Values from experiment

compound, source, conventional cell volume [Å³]
"Mg7(SiO4)2(OH)6 (phase A, P63, 58 atoms per cell)", measured, 514.4
"Zn2CoP2H8O12 (Pnma, Z = 4, 293 K, diffraction)", measured, 969.6
"Li7VN4 (Pa-3, 96 atoms per cell, 293 K, diffraction)", measured, 884.5
"K3W2Cl9 (P63/m, Z = 2, X-ray diffraction)", measured, 717.5
"NaInSe2 (R-3m, hexagonal axes, Z = 3, diffraction)", measured, 285.4
"UV2O6 (P-31m, 9 atoms per cell, diffraction)", measured, 102.4
"Nd4Si3S12 (rhombohedral, R3c, hexagonal axes, Z = 6)", measured, 2485
"W (cubic, Im-3m, 2 atoms per cell, 293 K, asymmetric X-ray film method)", measured, 31.7
"EuO (B1 (NaCl), Fm-3m, 8 atoms per cell)", measured, 137.4
"KBe2BO3F2 (R32, hexagonal axes, Z = 3, diffraction)", measured, 318.1
"C6H2CaO4 (R-3, hexagonal axes, 117 atoms per cell, 190 K, diffraction)", measured, 1342
"ZnFeH4O2F5 (Imm2, Z = 4, diffraction)", measured, 522.4
"Pb2Cl2(CO3) (phosgenite, P4/mbm, 32 atoms per cell)", measured, 586.7
"YbMnSb2 (tetragonal HfCuSi2 type, P4/nmm, 8 atoms per cell, single crystal, 300 K, single-crystal X-ray diffraction)", measured, 202.2
"MnNi3 (cP4, Pm-3m, Z = 1)", measured, 45.88
"Ti3Ir (Pm-3n, 8 atoms per cell, diffraction)", measured, 125.7
"CoH9C3N6 (R-3, hexagonal axes, 114 atoms per cell, diffraction)", measured, 1112
"C8H3ClN2 (P21/c, Z = 4, 296 K, diffraction)", measured, 654.5
"InBr3 (C2/m, Z = 4, diffraction)", measured, 485.2
"C7H9N2O2S (P-1, Z = 2, 129 K, diffraction)", measured, 440.9
"CsV3Se2O12 (P63, 36 atoms per cell, 298 K, diffraction)", measured, 516
"V (cubic, Im-3m, 2 atoms per cell)", measured, 28.09
"CePd2Ge2 (ThCr2Si2-type tetragonal, I4/mmm, 10 atoms per cell, x-ray powder diffraction)", measured, 189.2
"ZrH2 (I4/mmm, Z = 2, diffraction)", measured, 55.48
"C22H20N2O3 (P1, Z = 1, 150 K, diffraction)", measured, 458.7
"Fe2MnSi (L2_1 full Heusler, Fm-3m, 16 atoms per cell, 300 K, powder XRD)", measured, 181.7
"K2ReBr6 (Fm-3m, Z = 4, diffraction)", measured, 1140
"C9H9O2 (P-1, 40 atoms per cell, 190 K, diffraction)", measured, 374.9
"PrN (Fm-3m, Z = 4, diffraction)", measured, 133.8
"C14H15NO5 (P1, 35 atoms per cell, 223 K, diffraction)", measured, 313.8
"C20H10CoN12 (P-1, 43 atoms per cell, 298 K, diffraction)", measured, 523.3
"PtSb (NiAs type (B8), P63/mmc, 4 atoms per cell)", measured, 81.34